According to r2SCAN+rVV10, In2N4Zn3 (P63/mmc, no. 194) has a computed electronic band gap of 0.0 eV.
According to DFT (r2SCAN), GaTaO4 (gallium tantalate) (I41md, no. 109) has a highest electromechanical coupling k² in the thickness-shear mode of 0.4 %, a maximum e_31,f of a clamped film of 0.22 C/m2 and a largest piezoelectric energy harvesting (PEH) figure of merit of 0.15 GPa.
At the r2SCAN with HSE06 band edges level, a Hf-on-Ca antisite defect in Ca3Hf4O12Sr (Pm, no. 6) (site 1a at 0.48 0 0.51) (remark: further charges may be stable) shows a zero-phonon transition energy for hole capture by the q = +1 defect of 5.37 eV, a relaxation energy for hole capture in charge state +1 of 1.14 eV, a ⟨ħω⟩ (h⁺ capture, initial q = +1) of 59 meV, a lower bound on the HR factor for hole capture at charge +1 of 19.4, a classical hole capture barrier from the configuration coordinate diagram (initial charge +1) of 3.93 eV and a photoluminescence peak energy for radiative recombination of a valence-band hole with the defect in charge state +1 of 4.23 eV.
According to HSE06 + SOC, ordered Mg0.25Hg0.75Te (I-42m, no. 121) has a Seebeck coefficient at zero doping and T = 300 K of -694 uV/K, a Seebeck coefficient at zero doping and T = 600 K of -335 uV/K and a Seebeck coefficient at zero doping and T = 900 K of -218 uV/K.
According to DFT (r2SCAN), KNaO4Zn3 (Cm, no. 8) (+1.5% biaxial strain in the (001) plane) has an energy relative to the unstrained structure of 1.886 meV/atom and a mean in-plane stress σ_∥ (positive = tensile) of 1.528 GPa.
According to a dielectric-dependent hybrid + SOC, the interface of lanthanum lutetium oxide with Bi0.5La0.5ScO3, strained to BaSnO3 (001) (remark: this method failed a lab check: barrier for electrons) has a conduction band offset ΔE_c (positive if lower in the first layer) of -2.493 eV.
According to DFT (r2SCAN), Ag3F7Ti (R3m, no. 160) has a mean phonon frequency ⟨ω⟩ for Ag atoms of 91 cm^-1, a mean phonon frequency ⟨ω⟩ for Ti atoms of 350 cm^-1 and a mean phonon frequency ⟨ω⟩ for F atoms of 282 cm^-1.
When Ag3AsO4 (P-43n) is measured, the optical gap is 1.55 eV (from a Tauc plot for direct transitions, at an unstated temperature, by diffuse reflectance, on a powder). At the MGGAC level, Ag3AsO4 (P-43n) (+3% biaxial strain in the (001) plane) (remark: doubtful: the gap is so narrow that the bands may be crossed or inverted) shows a computed electronic band gap of 0.1 eV.
At the DFT (r2SCAN) level, B2Fe4MnP (I4/mcm, no. 140) shows a site-resolved magnetic moment (Mn) of 2.69 μ_B, a site-resolved magnetic moment (Fe) of 2.19 μ_B, a site-resolved magnetic moment (B) of -0.10 μ_B and a site-resolved magnetic moment (P) of -0.07 μ_B.
At the r2SCAN+rVV10 level, CoAl(110) on LiYF4(112) (scheelite structure) (remark: this method failed a lab check: a work of adhesion's change between two substrates) shows a work of separation W_sep of 0.54 J/m2, a work of adhesion (capped at twice the metal surface energy) of 0.54 J/m2 and a contact angle (CA) of 143 °.
At the DFT (r2SCAN) level, Li6MgPb2 (P-3m1, no. 164) shows a V_zz(Mg) of -0.11 ×10²¹ V/m², an EFG asymmetry parameter η at the Mg site of 0.00, a Mg quadrupolar coupling magnitude of 0.532 MHz, a highest-frequency Mg NQR line of 0.160 MHz, a V_zz(Pb) of 9.65 ×10²¹ V/m² and an EFG asymmetry parameter η at the Pb site of 0.00.
According to r2SCAN+U+rVV10, Br7Fe3I (P1, no. 1) has an energy above the hull (EAH) of 80 meV/atom, a D_calc of 4.61 g cm⁻³ and a SOC-corrected formation energy of -0.615 eV/atom.
At the r2SCAN+rVV10 level, AgCuIr4 (Amm2, no. 38) shows a near-Fermi-level density of states (DOS, window half-width ≈ 0.2 eV) of 1.121 states/eV per atom.
According to r2SCAN+rVV10 with HSE06 band edges, the zinc gallate (100) (Fd-3m)/lead titanate (210) (P4mm) heterointerface has a valence band offset ΔE_v (positive if lower in the substrate) of -1.56 eV and a conduction band offset ΔE_c (positive if lower in the substrate) of 0.00 eV.
According to DFT (r2SCAN), Ca2P7Ru12 (P-6, no. 174) has a number of electrons in occupied 4d states per Ru atom of 7.4, a barycentre of the filled part of the Ru 4d band referenced to the Fermi energy of -2.72 eV, a number of electrons in occupied 3p states per P atom of 3.4 and a barycentre of the filled part of the P 3p band referenced to the Fermi energy of -5.14 eV.
At the hybrid DFT (HSE06) level, a native O interstitial in a-O66.67Zr33.33 (mean over sites) (remark: this method missed its lab check; a learned potential made the glass; only 3 of 6 sites gave a value; often inside a band) shows a vertical charge transition level above the VBM, charge 0 to +1 of -0.07 eV and an unrelaxed charge transition level, energy below E_CBM, 0 → +1 in the 0 geometry of 5.31 eV.
At the DFT (r2SCAN) level, BiMgO6Sc2 (R3, no. 146) shows a second-order elastic constant C15 of 5.6 GPa.
At the DFT (r2SCAN) level, a self-localized hole in CuSe2Y (P2/m, no. 10) (remark: no self-trapped carrier was found) shows an energy gain of the trapped state over the delocalized state of 0.00 eV.
According to DD-RSH-CAM, Mo on the vanadium site in columbite-type magnesium metavanadate (remark: further charges may be stable) has a (+/0) CTL above the VBM of 2.33 eV and a (+/0) CTL below the CBM of 2.16 eV.
At the r2SCAN+U level, AgNi2O6Te (P1, no. 1) shows a second-order elastic constant C24 of 17.3 GPa, a second-order elastic constant C25 of 1.4 GPa, a second-order elastic constant C26 of -3.4 GPa, a second-order elastic constant C34 of 17.7 GPa, a second-order elastic constant C35 of -9.2 GPa and a second-order elastic constant C36 of 2.5 GPa.
At the r2SCAN+rVV10 level, C8H4Br3N (P21/c, no. 14) shows a formation energy of 0.1 eV/atom.
According to hybrid DFT (HSE06), ZrVI6 (P-31m) has a maximum absolute site-projected moment within V spheres of 2.59 μ_B.
At the DFT (r2SCAN) level, the (110) surface of CoInSc2 (P4/mmm, no. 123) (8.9 Å film) shows a near-Fermi-level density of states (DOS, window half-width ≈ 0.2 eV) of 0.481 states/eV per atom, a spin polarisation in the vicinity of the Fermi level of -7.98 % and a largest local magnetic moment (spin contribution) of 1.602 μ_B.
At the DFT (r2SCAN) level, Pd2ZrSn (P63/mmc) shows a Fermi-level density of states of 0.68 per eV per atom.
At the DFT (r2SCAN) level, CaAu5 (F-43m) shows a superconducting gap parameter Δ of 0.069 meV, a λ_L of 54 nm, a superconducting coherence length of 1600 nm, a phonon-enhanced Sommerfeld coefficient of 5.3 mJ/(K² mol of formula units), a density of states at the Fermi level for both spins of 0.25 per eV per atom and a ħΩ_p of 4.5 eV.
At the hybrid DFT (HSE06) level, electrons trapped by the film itself in amorphous HfAl2O5 (mean over sites) (remark: this method failed its lab check; a learned potential made the glass) shows a (0/-) CTL above the VBM of 5.22 eV, a (0/-) CTL below the CBM of 0.51 eV, a (-/2-) CTL above the VBM of 5.24 eV, a (-/2-) CTL below the CBM of 0.49 eV, a (0/2-) CTL above the VBM of 5.23 eV and a (0/2-) CTL below the CBM of 0.50 eV.
According to rVV10, SSe5TiZr2 (Cm, no. 8) (at 1 GPa) has a lowest q = 0 optical phonon frequency ν_opt (minus sign if imaginary) of -54.45 cm^-1.
According to hybrid DFT (HSE06), Cl6CrMg (R-3, no. 148) has a V/N of 22 Å^3/atom.
According to hybrid DFT (HSE06), CrGeMoO6 (P42nm, no. 102) has an electronic dielectric constant of 5.72, a refractive index (RI) of 2.39, a birefringence of 0.161, a below-bandgap Fresnel reflectance of 0.168 and an electronic polarisability of 13.3 Å³ per formula unit.
At the DFT (r2SCAN) level, Bi2O7Y2 (P21, no. 4) shows a V/N of 14 Å^3/atom.
According to r2SCAN+U, Cl7K2Np (C2/c, no. 15) has a Np spin moment magnitude (with SOC) of 2.04 μ_B and a net spin moment μ_S from a spin-orbit calculation of 1.90 μB per formula unit.
At the r2SCAN+U shifted to the HSE06 gap level, Ba2F8RbV (P2/m, no. 10) shows a lowest photon energy with direct absorption coefficient α_dir ≥ 1 μm⁻¹ of 6.61 eV, a computed offset of the absorption onset above the band gap of 2.91 eV, an α at 589 nm (direct transitions only) of 0.00 per μm and a theoretical maximum power conversion efficiency of a 0.5 μm thick solar cell from direct absorption of 0.0 %.